First-principles data

Formula, Space group, Case, Method, Remark, Highest optical phonon frequency at Γ [cm-1], experiment
COS, "R3m, No. 160", -, PET-OMat-S+D3(BJ) (machine-learned potential), without LO-TO splitting, 2027, "COS (R3m): highest zone-centre phonon = 2004 cm⁻¹ (film, 65 K, infrared transmission at normal incidence)"
Li2Ge2Se3, "C2/m, No. 12", -, GGA-PBEsol, without LO-TO splitting, 396, -
ordered Nb0.5Ta1.5C, "C2/m, No. 12", -, PET-MAD-S 1.6 (machine-learned potential), without LO-TO splitting, 674, -
CsBiS2, R3m, -, vdW-DF2, without LO-TO splitting, 232, -
Be5Ti, "P6/mmm, No. 191", -, r²SCAN, without LO-TO splitting, 787, -
Hf3Ni4, I4/mmm, -, GGA-PBEsol, without LO-TO splitting, 209, -
PtAlCrO6, P42nm, -, r²SCAN, without LO-TO splitting, 777, -
V3Mo(PO4)6, P1, -, r²SCAN+U, without LO-TO splitting, 1194, -
MgGd3O, "Pm-3m, No. 221", -, GGA-PBEsol, not the ground state; without LO-TO splitting, 349, -
Mn2Hg2S3Te, "Pmmm, No. 47", -, SevenNet-l3i5 (machine-learned potential), not the ground state; without LO-TO splitting, 240, -
K2CuI, Cmcm, -, PET-MAD-S 1.6 (machine-learned potential), without LO-TO splitting, 226, -
ZrPd2, "Fddd, No. 70", -, PET-OMat-S (machine-learned potential), without LO-TO splitting, 194, -
MgLaAlPb2, "P3m1, No. 156", -, r²SCAN, without LO-TO splitting, 237, -
MgCd2Hg2Se5, "I-4m2, No. 119", "ε_[110] = -3.6%, uniaxial", GGA-PBEsol, without LO-TO splitting, 295, -
LaPtSiN, "P4/nmm, No. 129", -, GGA-PBEsol, without LO-TO splitting, 814, -
Mg4VSbAs6, "Cm, No. 8", same cell size and shape as Mg4VPAs6, GGA-PBEsol, without LO-TO splitting, 363, -
KCd(CO3)F, "P-6c2, No. 188", -, r²SCAN, without LO-TO splitting, 1442, "highest zone-centre phonon = 1432 cm⁻¹ (the peak of a broad band, by infrared spectroscopy, on a powder in KBr)"
BaSbF7, "P-1, No. 2", -, r²SCAN, without LO-TO splitting, 656, -
Zr3RuZn2, P4/mmm, -, r²SCAN, without LO-TO splitting, 228, -
Mg2Zr2Zn, "I4/mmm, No. 139", -, GGA-PBEsol, without LO-TO splitting, 259, -
TaNb2Mn, "Immm, No. 71", -, MACE-MPA-0 (machine-learned potential), without LO-TO splitting, 262, -
BiMnVO5, P-1, -, r²SCAN+U, without LO-TO splitting, 867, -
RbCdCl3, "P63/mmc, No. 194", -0.75% isotropic strain within the (10-10) plane, HSE, without LO-TO splitting, 253, -
ScIrNiIn, "F-43m, No. 216", -, GGA-PBEsol, without LO-TO splitting, 246, -